Computed values

r²SCAN+rVV10 gives triclinic C<sub>4</sub>H<sub>7</sub>Al<sub>3</sub>FN<sub>2</sub>O<sub>12</sub>P<sub>3</sub> (P-1) a bulk/shear modulus ratio of 1.84, a compressional wave velocity of 5.22 km/s, a transverse speed of sound of 2.93 km/s, an average speed of sound of 3.26 km/s, a Debye temperature of 428 K and a κ<sub>L</sub>,min of 1.2 W/(m·K).
r²SCAN gives monoclinic B<sub>2</sub>Be<sub>2</sub>CaFNaO<sub>6</sub> (Cc) a bulk/shear modulus ratio of 1.41, a compressional wave velocity of 7.53 km/s, a transverse speed of sound of 4.55 km/s, an average speed of sound of 5.03 km/s, a Debye temperature of 693 K and a κ<sub>L</sub>,min of 2.0 W/(m·K).
r²SCAN gives CuCd2(PO4)2 (P-1) a bulk/shear modulus ratio of 2.80, a compressional wave velocity of 5.04 km/s, a transverse speed of sound of 2.48 km/s, an average speed of sound of 2.78 km/s, a Debye temperature of 355 K and a κ<sub>L</sub>,min of 1.0 W/(m·K).
r²SCAN predicts that monoclinic AsFePd (P2<sub>1</sub>/m) (remark: metallic, and in good metals electrons carry most of the heat) has a bulk/shear modulus ratio of 3.95, a compressional wave velocity of 4.36 km/s, a transverse speed of sound of 1.90 km/s, an average speed of sound of 2.14 km/s, a Debye temperature of 261 K and a κ<sub>L</sub>,min of 0.76 W/(m·K).
r²SCAN gives Ca3AgC (P-1) (remark: metallic, and in good metals electrons carry most of the heat) a bulk/shear modulus ratio of 2.23, a compressional wave velocity of 3.67 km/s, a transverse speed of sound of 1.95 km/s, an average speed of sound of 2.18 km/s, a Debye temperature of 214 K and a κ<sub>L</sub>,min of 0.46 W/(m·K).
r²SCAN gives AlZn₂PdSr (Imm2) (remark: metallic, and in good metals electrons carry most of the heat) a bulk/shear modulus ratio of 2.94, a compressional wave velocity of 4.09 km/s, a transverse speed of sound of 1.98 km/s, an average speed of sound of 2.22 km/s, a Debye temperature of 243 K and a κ<sub>L</sub>,min of 0.60 W/(m·K).
r²SCAN+U gives monoclinic chromium metaphosphate (Cc) a bulk/shear modulus ratio of 1.27, a compressional wave velocity of 6.78 km/s, a transverse speed of sound of 4.20 km/s, an average speed of sound of 4.64 km/s, a Debye temperature of 600 K and a κ<sub>L</sub>,min of 1.6 W/(m·K).
r²SCAN predicts that tetragonal HfPd<sub>4</sub>Pt<sub>4</sub> (I4/mmm) (remark: metallic, and in good metals electrons carry most of the heat) has a bulk/shear modulus ratio of 3.12, a compressional wave velocity of 4.34 km/s, a transverse speed of sound of 2.06 km/s, an average speed of sound of 2.31 km/s, a Debye temperature of 276 K and a κ<sub>L</sub>,min of 0.76 W/(m·K).
r²SCAN gives Sc5Co4Sn (P4/mmm) (remark: metallic, and in good metals electrons carry most of the heat) a bulk/shear modulus ratio of 1.63, a compressional wave velocity of 5.44 km/s, a transverse speed of sound of 3.16 km/s, an average speed of sound of 3.51 km/s, a Debye temperature of 406 K and a κ<sub>L</sub>,min of 0.99 W/(m·K).
r²SCAN predicts that monoclinic O<sub>4</sub>PZr (Cm) has a bulk/shear modulus ratio of 1.67, a compressional wave velocity of 6.50 km/s, a transverse speed of sound of 3.75 km/s, an average speed of sound of 4.16 km/s, a Debye temperature of 517 K and a κ<sub>L</sub>,min of 1.4 W/(m·K).
r²SCAN+rVV10 predicts that monoclinic C<sub>13</sub>H<sub>8</sub>Br<sub>3</sub>CuN<sub>2</sub>O (Pc) has a bulk/shear modulus ratio of 2.56, a compressional wave velocity of 3.08 km/s, a transverse speed of sound of 1.56 km/s, an average speed of sound of 1.75 km/s, a Debye temperature of 228 K and a κ<sub>L</sub>,min of 0.66 W/(m·K).
r²SCAN predicts that orthorhombic F<sub>3</sub>ISn<sub>2</sub> (Cmcm) has a bulk/shear modulus ratio of 2.13, a compressional wave velocity of 2.49 km/s, a transverse speed of sound of 1.34 km/s, an average speed of sound of 1.49 km/s, a Debye temperature of 156 K and a κ<sub>L</sub>,min of 0.35 W/(m·K).
r²SCAN gives L21 GaPd<sub>2</sub>Sc (remark: metallic, and in good metals electrons carry most of the heat) a bulk/shear modulus ratio of 4.02, a compressional wave velocity of 4.70 km/s, a transverse speed of sound of 2.03 km/s, an average speed of sound of 2.29 km/s, a Debye temperature of 272 K and a κ<sub>L</sub>,min of 0.77 W/(m·K).
r²SCAN+rVV10 predicts that NaMn(SCN)₃·3H₂O (P3̄) has a bulk/shear modulus ratio of 2.34, a compressional wave velocity of 4.03 km/s, a transverse speed of sound of 2.10 km/s, an average speed of sound of 2.35 km/s, a Debye temperature of 296 K and a κ<sub>L</sub>,min of 0.82 W/(m·K).
r²SCAN gives full-Heusler Ga<sub>2</sub>LiRh (remark: metallic, and in good metals electrons carry most of the heat) a bulk/shear modulus ratio of 3.06, a compressional wave velocity of 4.86 km/s, a transverse speed of sound of 2.32 km/s, an average speed of sound of 2.61 km/s, a Debye temperature of 326 K and a κ<sub>L</sub>,min of 0.93 W/(m·K). Experiment gives it a Debye temperature of 320 K (polycrystal, calorimetric, T³ term of the low-temperature heat capacity).
r²SCAN predicts that monoclinic O<sub>6</sub>Te<sub>2</sub>Ti (P2<sub>1</sub>/c) has a bulk/shear modulus ratio of 1.58, a compressional wave velocity of 3.99 km/s, a transverse speed of sound of 2.34 km/s, an average speed of sound of 2.60 km/s, a Debye temperature of 311 K and a κ<sub>L</sub>,min of 0.78 W/(m·K).